r²SCAN predicts that Ti5Ga3 in No. 193 has a root-mean-square displacement of Ti along one axis at 0 K of 0.044 angstrom and a root-mean-square displacement of Ga along one axis at 0 K of 0.040 angstrom.
Measurements on TlBiSe2 (R-3m) find a thermal conductivity of 1.1 W/(m K) (300 K, less the electrons' part). r²SCAN+rVV10 gives TlBiSe2 in No. 166 (at 300 K) a lattice thermal conductivity (k_L) of 1.1 W m⁻¹ K⁻¹, a κ_L (isotopically pure) of 1.1 W m⁻¹ K⁻¹, a lattice thermal conductivity at a grain size of 100 nm of 0.92 W m⁻¹ K⁻¹, a phonon thermal diffusivity D_ph of 0.79 mm²/s, a heat capacity at constant volume (C_v) of 1.38 MJ/(m³ K) and a mode-heat-capacity-weighted average anharmonic linewidth as a percentage of frequency of 6.4.